[r2SCAN meta-GGA] Ni₅CoTi₂ in Cmcm: mean energy of a set of vacancies = 1.83 eV
[r2SCAN+U] WPO₄F in C2/c, (001) surface, O termination above O and W, from the bulk band edges: surface electron affinity = 5.92 eV
[HSEsol] Ag₃Sb₁₁ in Cm: theoretical smallest direct gap = 0.949 eV, hole mass (harmonic mean over directions) = 0.544 m_e
[GGA-PBEsol] AlCuSr₂ in R3m: density of states within about 0.2 eV of the Fermi level = 0.935 states/eV per atom, mean Fermi velocity = 3.045 10⁵ m/s, shear modulus (Hill average) = 7.04 GPa, Young's modulus (Hill average) = 18.96 GPa, elastic constant C11 = 39.80 GPa, elastic constant C12 = 21.56 GPa
[HSE06 hybrid DFT] scheelite-type Mo₂TmNaO₈ in I4̄ (remark: 4f levels left out): theoretical band gap = 4.55 eV
[r2SCAN meta-GGA] Ca7LaN3 in P3m1: width of the hyperbolic range of photon energy = 0.00 eV, chroma C* = 13, lightness L* = 54, redness a* = 7, yellowness b* = 11, least plasma energy over polarisations = 1.19 eV
[HSE06 hybrid DFT] Ta2V3S8 in C2/m: theoretical least direct gap = 0.82 eV
[r2SCAN meta-GGA] NbBa₃NaO₆ in R3̄c: energy above hull = 0.0 meV/atom, cohesive energy = 5.71 eV/atom, density = 5.68 g/cm³
[r2SCAN meta-GGA] Pd₅Mg₄Sc in P4/mmm: states at the Fermi level = 0.39 per eV per atom
[mBEEF] B2 RhAl in Pm-3m, Ru substituting for Al, 3.12% Ru: density of states within about 0.4 eV of the Fermi level = 0.339 states/eV per atom
[HSE06 with spin–orbit coupling] InS in I4/mmm, electrons: Seebeck coefficient at 600 K (doping 1e+18 per cm³) = -540 μV/K, Seebeck coefficient at 600 K (doping 1e+19 per cm³) = -365 μV/K, Seebeck coefficient at 600 K (doping 1e+20 per cm³) = -181 μV/K, Seebeck coefficient at 600 K (doping 1e+21 per cm³) = -52 μV/K
[r2SCAN0] Tl₂TeI₆ in P2₁/c: theoretical band gap = 3.02 eV; vs experiment: optical gap = 1.47 eV (optical)
[HSE06 hybrid DFT] SnAg₂BaS₂Se₂ in C2, Te(Se) defect, site fraction 1/8: theoretical widest gap near the Fermi level = 1.196 eV, theoretical gap between filled and empty levels = 1.196 eV
[r2SCAN with spin–orbit coupling] SnZn₂GeP₄ in I4̄: undoped Seebeck coefficient (900 K) = -65 μV/K
[r2SCAN+rVV10] ReLiCsBr₆ in P3̄1c: electron mass (in the ab plane) = 6.7 m_e, electron mass (along c) = 48 m_e
[r2SCAN meta-GGA] Zn₂LaSr in P4/mmm: width of hyperbolic range = 0.00 eV, mean interband ε2 from 800 to 2500 nm = 34
[r2SCAN meta-GGA] Pt₂Sc₅ in Ibam: density = 7.12 g/cm³, energy above competing phases = 25 meV/atom, cohesive energy = 5.37 eV/atom, states at Fermi level = 0.93 per eV per atom
[GGA-PBEsol] CoRu₂Ta in P4/mmm: lowest optical phonon at the zone centre (negative if imaginary) = 127.6 cm⁻¹, resistivity from phonons at 300 K (in the basal plane) = 12.11 μΩ cm, resistivity from phonons at 300 K (along c) = 12.42 μΩ cm, electron-phonon coupling constant λ = 0.489, electrons' mean free path at 300 K = 5.922 nm
[r2SCAN+D3(BJ)] GaAl2Te3 in C2/m, sheet, 2 layers: mean distance to the nearest neighbour = 2.574 Å, height between the outermost atoms = 13.15 Å, mean spacing of the layers = 7.677 Å
[r2SCANh] Ba4As2Te in I-42d: theoretical band gap = 1.95 eV
[HSE06 hybrid DFT] SnW₇Ti₂ in P4/mmm: theoretical band gap = 0.00 eV
[r2SCAN meta-GGA] Al₄SiC₄ in P6₃mc: shear modulus = 136 GPa, Young's modulus = 325 GPa, Poisson ratio = 0.20, density = 3.03 g/cm³, hydrostatic bulk modulus = 180 GPa, universal anisotropy index = 0.12; vs experiment: density = 3.03 g/cm³ (hexagonal), bulk modulus = 182 GPa (powder, 295 K, energy-dispersive synchrotron X-ray diffraction to 6 GPa)
[r2SCAN meta-GGA] CrSmS₃ in Pnma: electron density of states mass = 0.53 m_e, effective density of conduction states at 300 K = 9.6e+18 per cm³, distance to the next conduction band of its spin = 0.40 eV, hole mass = 0.57 m_e, hole density of states mass = 0.72 m_e, effective density of valence states at 300 K = 1.5e+19 per cm³
[r2SCAN meta-GGA] Pt₂Pd₄La in I4/mmm: quadrupole coupling size (Pd) = 154 MHz, highest NQR line (Pd) = 43.9 MHz